formula & symmetry & case & method & atomic volume [Å3/atom] & measured \\
\hline
ZnRuHf$_{2}$ & P4/mmm & - & r2SCAN & 17.3 & - \\
Rh$_{2}$LaSrO$_{6}$ & Pmn2$_{1}$ & - & r2SCAN & 12.3 & - \\
RhNi$_{5}$Ti$_{6}$ & C2/m & - & r2SCAN & 13.6 & - \\
InAgSe$_{2}$ & R$\bar{3}$m & uniaxial [1$\bar{1}$00] strain of +0.75% & r2SCAN & 22.6 & unstrained InAgSe2 (I-42d): volume 27.27 Å³/atom (diffraction) \\